Calculations on Au substituting for Pt (site 3 of 4) in HfPt9Zn2 in P4/mmm (1 in 18) with r2SCAN yield a substitution energy of 0.32 eV.
With r2SCAN+rVV10 and r2SCAN, we obtain for perovskite BaZrS<sub>3</sub> a strongest infrared line of 115 cm-1, a strongest infrared line's intensity of 811 km/mol, a total infrared intensity of 6171 km/mol and a highest polar longitudinal frequency of 400 cm-1.
Calculations on the 121Sb Mössbauer resonance in Sr<sub>2</sub>Rh<sub>4</sub>SnSb<sub>3</sub> in #115 with r2SCAN yield a mean isomer shift against InSb of 1.72 mm/s.
With PET-OMAD-S (machine-learned potential), we obtain for Al<sub>3</sub>NSb<sub>2</sub> in #119 a lowest optical phonon at the zone centre (negative if imaginary) of 53.64 cm⁻¹.
With r2SCAN+rVV10, we obtain for C<sub>8</sub>H<sub>15</sub>Cl<sub>3</sub>HgN<sub>2</sub> in #9 a hole mass (at 2° from c) of 2.4 m_e, a hole mass (along b) of 25 m_e and a hole mass (at 2° from the normal to the bc plane) of 27 m_e.
Calculations on Na2MoOF5 in I4mm with BEEF-vdW (remark: doubtful) yield a mean electron effective mass of 6.93 electron masses.
With r2SCAN + spin-orbit coupling, we obtain for C<sub>18</sub>H<sub>32</sub>N<sub>8</sub>O<sub>2</sub> in #2 a valence spin splitting of 0.00 meV, a valence spin splitting coefficient α of 0.00 eV Å, a conduction spin splitting of 0.00 meV and a conduction spin splitting coefficient α of 0.00 eV Å.
With GFN1-xTB (tight binding), we obtain for BeSe in #136 ([001] axis strained uniaxially by +2%) (remark: without LO-TO splitting) a highest zone-center phonon frequency of 602 cm⁻¹. In experiments on BeSe (F-43m), the highest zone-centre phonon is 501 cm⁻¹ (film, Raman scattering).
Calculations on V<sub>4</sub>ZnC<sub>2</sub>P in #187 with PBEsol+DMFT yield a largest lasting moment of a d shell in the paramagnet of 0.145 μB, a largest instantaneous moment of a d shell of 1.802 μB and a mass enhancement of the quasiparticles of 1.208.
With r2SCAN, we obtain for BaSrPdO<sub>3</sub> in #44 an elastic constant (C44) of 55.6 GPa, an elastic constant (C55) of 36.1 GPa and an elastic constant (C66) of 41.2 GPa.
With r2SCAN, we obtain for the (101) surface of SrGaAlS4 in P4/nbm (9.2 Å film) a surface ionization energy of 6.26 eV.
Calculations on Y<sub>8</sub>PtP<sub>3</sub>Te<sub>4</sub> in #166 with r2SCAN+rVV10 yield a net magnetic moment of 0.07 μB per atom.
Calculations on LaAgSnSe3 in P21/m with HSE06 yield a calculated least direct gap of 1.82 eV, a calculated band gap with spin-orbit coupling of 1.62 eV and a calculated least direct gap with spin-orbit coupling of 1.79 eV.
Calculations on RbRh(PO<sub>4</sub>)<sub>2</sub> in #12 with r2SCAN yield a volume of 14.3 Å³ per atom.
Calculations on K<sub>4</sub>(H<sub>6</sub>TeO<sub>6</sub>)(P<sub>4</sub>O<sub>12</sub>)·2H<sub>2</sub>O in #15 with r2SCAN yield a mean Bader charge (K) of 0.90 e, a mean Bader charge (H) of 0.63 e, a mean Bader charge (P) of 3.85 e, a mean Bader charge (Te) of 3.47 e and a mean Bader charge (O) of -1.44 e.
Calculations on Ni<sub>2</sub>IrB in #63 with r2SCAN yield a log moment slope with log volume of 2.83 and a hydrostatic bulk modulus of 270 GPa.